## glassy Ge₄₆S₅₄
r2SCAN+rVV10 results
remark: a learned potential made the glass
harmonic vibrational heat capacity per unit mass at 500 K: 0.474 J/g·K
harmonic vibrational heat capacity per unit mass at 600 K: 0.479 J/g·K

## monoclinic Ba₂Sr₅ in C2/m, No. 12
DFT-r2SCAN results
volume: 58.3 Å^3/atom

## cubic TaGe in P2₁3, No. 198
DFT-PBEsol results
magnetic moment per atom: 0.00 Bohr magnetons per atom

## monoclinic HfZr₅N₄ in C2/m, No. 12, interstitial Si atom
DFT-r2SCAN results
E_bind (single Si interstitial): -0.67 eV
relaxation volume Ω_rel of an interstitial silicon atom: 17.0 Å^3
change in total cell magnetisation on addition of one silicon atom: 0.00 μB

## hexagonal HfNiAl in P-62m, No. 189, neutral missing Ni atom (9-fold site), pure-element reservoirs, 27-atom supercell
PET-OMat-S (machine-learned potential) results
E_form: 2.26 eV

## glassy 39.7Ta₂O₅·29BaO·13Ga₂O₃·18.3GeO₂
r2SCAN+rVV10 results
remark: a learned potential made the glass
harmonic vibrational heat capacity per unit mass at 100 K: 0.150 J/g·K
harmonic vibrational heat capacity per unit mass at 150 K: 0.212 J/g·K
harmonic vibrational heat capacity per unit mass at 200 K: 0.260 J/g·K
harmonic vibrational heat capacity per unit mass at 250 K: 0.296 J/g·K
harmonic vibrational heat capacity per unit mass at 300 K: 0.323 J/g·K
harmonic vibrational heat capacity per unit mass at 400 K: 0.360 J/g·K

## monoclinic Sr₂NdBiO₆ in P2₁/c, No. 14
DFT-r2SCAN results
elastic constant C44: 61.4 GPa
elastic constant C55: 50.8 GPa
elastic constant C66: 71.5 GPa
elastic constant C15: -0.3 GPa
elastic constant C25: 9.1 GPa
elastic constant C35: -10.3 GPa

## monoclinic Mg₂HfO₄ (100) surface in C2/m, No. 12, 21.1 Å thin film
DFT (LDA) results
remark: doubtful: it includes the strain energy of another functional's geometry
surface energy σ: 0.95 J/m^2

## Ca8Pd3Au2 in Cmmm
DFT-r2SCAN results
volume: 27.5 Å^3/atom

## rhombohedral SrZr₄(PO₄)₆ in R-3, No. 148, Zr self-interstitial
r2SCAN with HSE06 band edges results
remark: further charges may be stable
(4+/3+) charge transition level above the VBM: 2.57 eV
(4+/3+) charge transition level below the CBM: 3.84 eV
(3+/2+) charge transition level above the VBM: 3.57 eV
(3+/2+) charge transition level below the CBM: 2.85 eV
(2+/+) charge transition level above the VBM: 5.11 eV
(2+/+) charge transition level below the CBM: 1.31 eV

## Y2FeAl4Ge2 in I4/mmm
DFT-r2SCAN results
molecular-field ordering temperature: 439 K
ΘCW: -229 K
magnon band width: 327 meV

## MnUO4 in Imma, (001) surface
r2SCAN+U results
surface energy σ: 0.51 J/m^2

## monoclinic Hg₂O(NO₃) in P2₁/c, No. 14
DFT-HSE06 results
optical permittivity ε_opt: 3.99
index of refraction (n): 2.00
linear birefringence: 0.372
sub-bandgap reflectance: 0.111
αel: 12.2 Å³ per formula unit

## hexagonal Nb₂Fe₃Ga in P6₃/mmc, No. 194
DFT-r2SCAN results
optical absorption per unit volume of a small spherical particle in water between 400 and 700 nm: 12 μm²/μm³
optical absorption per unit volume of a small spherical particle in water between 700 and 1350 nm: 4.0 μm²/μm³

## monoclinic SnGeSeTe in Pm, No. 6, (001)-plane biaxial strain: +3%
DFT (LDA) results
calculated lowest direct band-gap energy E_dir: 0.668 eV

## Mg3BN3 in P63/mmc, +1.5% biaxial strain in the (0001) plane
rVV10 results
minimum optical phonon frequency ω_min at the Γ point (imaginary modes negative): 51.41 cm⁻¹

## orthorhombic BaFe₃(PO₄)₃ in Imma, No. 74
r2SCAN+U results
bulk modulus B: 114 GPa

## orthorhombic Eu₂Bi₃ in Immm, No. 71
PBEsol+SOC results
density of states within about 0.2 eV of the Fermi energy: 2.065 states/eV per atom
highest spin magnetic moment among all atomic sites: 6.509 μB
largest orbital moment magnitude on any atom: 0.369 μB

## BaMgPtGe2 in I-4m2
DFT-r2SCAN results
L* value: 75
a* value: -4
color parameter b*: 1
chroma (C*ab): 4

## orthorhombic CsPbBr3 in Pnma
r2SCAN shifted to the HSE06 gap + spin-orbit coupling results
index of refraction for a-polarized light (589 nm): 2.32
n (E ∥ b, λ = 589 nm): 2.45
RI at 589 nm (along c): 2.27

## monoclinic Tl₂VBr₆ in C2/m, No. 12
r2SCAN+U+rVV10 results
effective density of states at the valence band edge at 300 K: 2.9e+20 cm⁻³
separation of the two highest valence bands in the VBM spin channel: 0.00 eV
splitting between the highest spin-up and highest spin-down valence states: 0.04 eV

## In2IrO6 in P42/mnm, (100) surface, ending in O over 2 O, from the bulk band edges
DFT-HSE06 results
VBM depth below vacuum: 8.64 eV

## CuAu-ordered CuInS2 in P-4m2
DFT-HSE06 results
formation energy from the elements: -0.64 eV/atom
observed: CuInS2 (I-42d): formation enthalpy = -221.7 kJ/mol, or -0.5744 eV/atom

## Sc(NH3)2Cl3 in P-1
r2SCAN+rVV10 results
E_hull: 0.0 meV per atom
cohesion energy: 3.82 eV/atom
mass per unit volume: 1.95 g/cm³